La₂NiCuC (P4/mmm) / r²SCAN / energy above the ground-state hull 58 meV/atom / atomization energy per atom 5.01 eV atom⁻¹ / N(EF) 0.83 per eV per atom / unrenormalized Sommerfeld coefficient γ0 9.75 mJ/(mol K²) / mass density 6.66 g/cm^3
Au3GaSn2 (I4/mmm) / r²SCAN / energy above the ground-state hull 85 meV/atom / atomization energy per atom 3.35 eV atom⁻¹ / N(EF) 0.38 per eV per atom / unrenormalized Sommerfeld coefficient γ0 5.34 mJ/(mol K²) / mass density 11.35 g/cm^3 / formation enthalpy with spin-orbit coupling -0.073 eV atom⁻¹
Ba₂Zn₂SnGe (P6̄m2) / r²SCAN / energy above the ground-state hull 14 meV/atom / atomization energy per atom 2.96 eV atom⁻¹ / N(EF) 0.20 per eV per atom / unrenormalized Sommerfeld coefficient γ0 2.76 mJ/(mol K²) / mass density 5.56 g/cm^3 / formation enthalpy with spin-orbit coupling -0.603 eV atom⁻¹
Ta₅NbTe₈ (Pm) / PBEsol+DMFT / γ 18.42 mJ/(mol K²)
gold(I) phosphide (Au3P) (Pmmn) / r²SCAN / energy above the ground-state hull 264 meV/atom / atomization energy per atom 3.23 eV atom⁻¹ / N(EF) 0.25 per eV per atom / unrenormalized Sommerfeld coefficient γ0 2.40 mJ/(mol K²) / mass density 13.99 g/cm^3 / formation enthalpy with spin-orbit coupling 0.183 eV atom⁻¹
YCu₆Al₆ (Immm) / r²SCAN / energy above the ground-state hull 4 meV/atom / atomization energy per atom 4.16 eV atom⁻¹ / N(EF) 0.23 per eV per atom / unrenormalized Sommerfeld coefficient γ0 7.0 mJ/(mol K²) / mass density 5.66 g/cm^3
MgPtGe (F4̄3m) / r²SCAN / energy above the ground-state hull 37 meV/atom / atomization energy per atom 4.37 eV atom⁻¹ / N(EF) 0.43 per eV per atom / unrenormalized Sommerfeld coefficient γ0 3.03 mJ/(mol K²) / mass density 8.81 g/cm^3 / formation enthalpy with spin-orbit coupling -0.596 eV atom⁻¹
Pt₃Ga (I4/mcm) / r²SCAN / energy above the ground-state hull 0.0 meV/atom / atomization energy per atom 5.45 eV atom⁻¹ / N(EF) 0.53 per eV per atom / unrenormalized Sommerfeld coefficient γ0 5.04 mJ/(mol K²) / mass density 18.16 g/cm^3 / formation enthalpy with spin-orbit coupling -0.444 eV atom⁻¹ [experiment: Pt3Ga (Pm-3m): formation enthalpy = -165 kJ/mol (powder, direct synthesis calorimetry at 1373 K)]
MnRu₂Co (I4/mmm), at the lattice parameters of MnFe₂Co / PBEsol+DMFT / γ 19.792 mJ/(mol K²)
Y₃ThH₆ (R3̄m) / r2SCAN, harmonic / upper-to-lower edge frequency ratio of the lowest phonon band gap (r2SCAN, 1 if no gap) 4.48 / vibrational zero-point energy at the r²SCAN level 124.4 meV/atom / vibrational contribution to the entropy at 298 K using the r²SCAN functional 168 J/(mol K)
Ca₂LaRuO₆ (P1̄) / r²SCAN / constant-volume heat capacity at 50 K 32 J/(mol K) / constant-volume heat capacity at 100 K 86 J/(mol K) / constant-volume heat capacity at 200 K 163 J/(mol K) / constant-volume heat capacity at 298 K 200 J/(mol K) / constant-volume heat capacity at 600 K 235 J/(mol K) / constant-volume heat capacity at 1000 K 244 J/(mol K)
SnVS₃ (Pnma) / r2SCAN+rVV10 / energy above the ground-state hull 92 meV/atom / atomization energy per atom 4.33 eV atom⁻¹ / N(EF) 0.40 per eV per atom / unrenormalized Sommerfeld coefficient γ0 4.65 mJ/(mol K²) / mass density 4.38 g/cm^3 / formation enthalpy with spin-orbit coupling -0.800 eV atom⁻¹
Co6Sn5Al (Cmmm) / PBEsol+DMFT / γ 65.80 mJ/(mol K²)
Ba₂HfPdO₆ (Fm3̄m) / r²SCAN / lowest optical-branch frequency at the BZ center (negative for an imaginary mode) 124.0 cm-1 / average linear thermal expansion coefficient at 300 K 7.833 ppm/°C / mean Gruneisen parameter ⟨γ⟩ (300 K) 1.610 / Cp at 300 K 205.4 J/(mol K) / S(298.15 K) 227.5 J/(mol K)
Sr₃Au₄Ge₄ (Immm) / r²SCAN / energy above the ground-state hull 0.0 meV/atom / atomization energy per atom 3.79 eV atom⁻¹ / N(EF) 0.44 per eV per atom / unrenormalized Sommerfeld coefficient γ0 11.3 mJ/(mol K²) / mass density 8.60 g/cm^3 / formation enthalpy with spin-orbit coupling -0.663 eV atom⁻¹
GdZn₃N₁₆H₃₂SeCl₇ (Pm) / a learned potential, harmonic, on a structure that the potential relaxed and DFT didn't / first phononic band gap edge ratio from a machine-learned interatomic potential (upper/lower, 1 when there is no gap) 1.02 / ZPE (MLIP) 216.9 meV/atom / vibrational entropy at 298 K from a machine-learning potential 840 J/(mol K)
Pd₅In₃ with platinum occupying 6 out of 20 palladium sites / r²SCAN / reaction volume change ΔV/V0 (elements → compound) -12.8 % / heat of formation (ΔH_form) -0.575 eV/atom / E_hull (compound itself excluded from the hull) 0.0092 eV/atom
amorphous Ge35Sb21Se44 / r2SCAN+rVV10 (remark: a learned potential made the glass) / vibrational entropy S_vib at 300 K 5.00 k_B per atom / ZPVE 25.0 meV/atom
platinum (Pt) (P6₃/mmc) / r2SCAN, harmonic, at constant volume / lattice specific heat at 298 K in the harmonic approximation (r2SCAN) 24.3 J/(mol K) [experiment: Pt (Fm-3m): heat capacity = 25.4 J/(mol K) (300 K)]
Sr₃Pt₂Ga₄ (C2/m) / r²SCAN / energy above the ground-state hull 38 meV/atom / atomization energy per atom 3.90 eV atom⁻¹ / N(EF) 0.53 per eV per atom / unrenormalized Sommerfeld coefficient γ0 11.25 mJ/(mol K²) / mass density 7.13 g/cm^3 / formation enthalpy with spin-orbit coupling -0.762 eV atom⁻¹
ZrNbPt4 (C2/m) / r²SCAN / energy above the ground-state hull 55 meV/atom / atomization energy per atom 6.74 eV atom⁻¹ / N(EF) 0.30 per eV per atom / unrenormalized Sommerfeld coefficient γ0 4.20 mJ/(mol K²) / mass density 15.84 g/cm^3 / formation enthalpy with spin-orbit coupling -0.895 eV atom⁻¹
metallic silver (Ag) (Cmcm) / r2SCAN, harmonic / upper-to-lower edge frequency ratio of the lowest phonon band gap (r2SCAN, 1 if no gap) 1 / vibrational zero-point energy at the r²SCAN level 19.4 meV/atom / vibrational contribution to the entropy at 298 K using the r²SCAN functional 44.2 J/(mol K) [experiment: Ag (fcc, Fm-3m): standard entropy = 42.6 J/(mol K) (298 K)]
δ-titanium(III) nitride (TiN) / DFT-LDA / average linear thermal expansion coefficient at 300 K 6.065 ppm/°C / mean Gruneisen parameter ⟨γ⟩ (300 K) 1.759 / Cp at 300 K 36.54 J/(mol K) / S(298.15 K) 28.22 J/(mol K) [experiment: linear thermal expansion coefficient = 9.4 10⁻⁶/K (mean coefficient), heat capacity = 37.22 J/(mol K) (300 K), standard entropy = 7.24 cal/(mol K) (S(298.15 K) - S(0 K))]
a-Fe₀.₆₂B₀.₂Mo₀.₁W₀.₀₈ / r²SCAN (remark: a learned potential made the glass) / vibrational entropy S_vib at 300 K 3.12 k_B per atom / ZPVE 47.4 meV/atom